First-principles data

Task: estimate the PET-OMat-S (machine-learned potential) result for NbWGe2Si2 in Cmmm, No. 65.
Answer: mean atomic volume 15.1 Å^3/atom

Task: estimate the r²SCAN result for LiSn in P2/m.
Answer: G-modulus 22 GPa and tensile modulus 55 GPa

Task: estimate the r²SCAN result for CsRaBiThO6 in P4/nmm, No. 129.
Answer: density ρ 8.59 g cm⁻³ and cohesive energy 5.23 eV atom⁻¹

Q: What does r²SCAN give for copper (+3% strain applied along the [111] axis)?
A: The resistivity ρ at 300 K is 1.8 μΩ·cm.
Experiment gives unstrained Cu (fcc, Fm-3m) a resistivity of 1.7 μΩ cm (bulk).

Q: What does r²SCAN give for the potassium niobium molybdenum oxide KNbMoO6 in P1, No. 1?
A: The net magnetic moment μ is 0.00 μB/atom.

Q: What does r2SCAN+rVV10 give for Cu2Cr5Se8 in R-3m?
A: The density ρ is 5.85 g cm⁻³, the cohesive energy is 3.93 eV atom⁻¹ and the density of states at the Fermi energy is 0.192 per eV per atom.

Task: estimate the LAK result for the lithium lead hydride LiPbH3 in Pm-3m, No. 221 (using the LiBaH3 cell parameters).
Answer: arithmetic mean of the Voigt and Reuss shear moduli 24.17 GPa, isotropic Young's modulus in the Voigt–Reuss–Hill (VRH) scheme 53.93 GPa, elastic constant C11 57.35 GPa and elastic constant C44 23.34 GPa

Task: estimate the r²SCAN result for the potassium cadmium antimonide KCdSb in P4/nmm, No. 129.
Answer: density ρ 4.70 g cm⁻³ and cohesive energy 2.02 eV atom⁻¹

Q: What does GGA-PBEsol give for silicon(IV) oxide in Pbcn, No. 60 (using the GeO2 cell parameters)?
A: The static relative permittivity is 26.3.
In the lab, unstrained SiO2 (amorphous, fused silica) shows a static permittivity of 3.78.

Task: estimate the r2SCAN+rVV10 result for the rubidium platinum sulfide Rb2PtS5 in P21/m, No. 11.
Answer: net magnetic moment μ 0.00 μB/atom

Task: estimate the VASP (PBE+U) result for 10-nm-thick Al5Ga14In17N36 containing Ca–O pairs.
Answer: defect level position above Ev 0.1573 eV and log10 of the Shockley–Read–Hall lifetime -4.81 s

Task: estimate the GGA-PBEsol result for Tl2Hg3Se4 in C2/c (compare: mixture).
Answer: volume calculated with the PBEsol functional 27.13 Å^3/atom and E_form at the PBEsol level -0.245 eV atom⁻¹
In the lab, Tl2Hg3Se4 (C2/c) shows a volume of 27.26 Å³/atom (293 K, diffraction).

Task: estimate the r²SCAN result for CaCoOS in P63mc, No. 186.
Answer: E_f -1.87 eV atom⁻¹

Q: What does GGA-PBEsol give for antiperovskite SrPt3P?
A: The resistivity ρ at 300 K is 74.7 μΩ·cm.

Task: estimate the HSE06 result for the calcium lead telluride CaPb2Te3 in R-3c, No. 167.
Answer: calculated minimum direct energy gap 1.17 eV

Q: What does r2SCAN+rVV10 give for the lithium barium arsenide LiBaAs in P63/mmc, No. 194?
A: The density ρ is 4.50 g cm⁻³, the signed distance to the hull of all other phases (positive above) is -50 meV/atom and the cohesive energy is 3.49 eV atom⁻¹.

Q: What does GGA-PBEsol give for β-HGaO2?
A: The Debye temperature (elastic) is 720.5 K.

Task: estimate the r2SCAN+U result for the cesium nickel palladium fluoride Cs2NiPdF8 in P4/mmm, No. 123.
Answer: net magnetic moment μ 0.00 μB/atom

Q: What does r²SCAN give for Li2BaTa2O7 in I4/mmm?
A: The calculated minimum direct energy gap is 3.08 eV.

Q: What does GGA-PBEsol give for sodium cuprate(III) in C2/m, No. 12?
A: The net magnetic moment μ is 0.00 μB/atom.

Q: What does r²SCAN give for Ni2In-type MnCoSi in P63/mmc, No. 194?
A: The density ρ is 6.77 g cm⁻³, the signed distance to the hull of all other phases (positive above) is 90 meV/atom, the cohesive energy is 4.58 eV atom⁻¹ and the density of states at the Fermi energy is 0.41 per eV per atom.

Task: estimate the vdW-DF-C09 result for fluorite-type AuGa2 (+3% isotropic strain within the (001) plane).
Answer: calculated bandgap 0.00 eV
When unstrained AuGa2 (CaF2 type, Fm-3m) is measured, the band gap is 0 eV (a metal, no gap).

Task: estimate the r²SCAN result for the sodium yttrium tungsten oxide Na5YW4O16 in I41/a, No. 88.
Answer: density ρ 5.55 g cm⁻³, signed distance to the hull of all other phases (positive above) 23 meV/atom and cohesive energy 5.84 eV atom⁻¹

Q: What does r²SCAN give for the thallium bismuth oxide TlBi2O6 in P-31m, No. 162?
A: The density ρ is 9.08 g cm⁻³, the signed distance to the hull of all other phases (positive above) is 119 meV/atom, the cohesive energy is 3.47 eV atom⁻¹ and the density of states at the Fermi energy is 0.17 per eV per atom.

Q: What does LDA give for Mo2RuCu in P4mm?
A: The DOS within ~0.2 eV of EF is 1.040 states/eV per atom and the Fermi-surface average of vF is 2.539 10⁵ m/s.

Task: estimate the MEAM (force field) result for B2 MgY in Pm-3m, No. 221 (+1.6% strain applied along the [110] axis).
Answer: min. optical phonon freq. at Γ (imag. as negative) 150.8 cm⁻¹

Task: estimate the r²SCAN result for actinium(III) chloride in P63/m, No. 176.
Answer: mean atomic volume 29.4 Å^3/atom
In the lab, it shows a volume of 28.74 Å³/atom (diffraction).

Task: estimate the LDA result for Ca2SeS in P4/mmm.
Answer: bulk modulus B0 62 GPa

Task: estimate the VASP (PBE, initial state) result for the Si–CH2–Si dimer with H2N on the left and OCH3 on the right at −1% applied strain.
Answer: O 1s core-level shift 0.24 eV and Si 2p chemical shift for the left atom 0.05 eV

Q: What does PET-MAD-S 1.6 (machine-learned potential) give for the indium gallium aluminum nitride InGaAl2N4 in I-4, No. 82?
A: The orientation-averaged phonon thermal conductivity at 300 K is 57.91 W/mK, the κL (⊥ c, 300 K) is 60.53 W/mK, the lattice thermal conductivity in the c direction at 300 K is 52.67 W/mK and the average κL at 300 K (isotopically pure) is 59.23 W/mK.

Task: estimate the r²SCAN result for the scandium manganese boride ScMn2B2 in I4/mmm, No. 139 (treated as non-magnetic).
Answer: calculated bandgap 0.00 eV

Q: What does PET-MAD-S 1.6 (machine-learned potential) give for NbRu2 intermetallic in I4/mmm, No. 139 (remark: without LO-TO splitting)?
A: The highest-frequency Γ mode without LO–TO splitting is 231 cm⁻¹.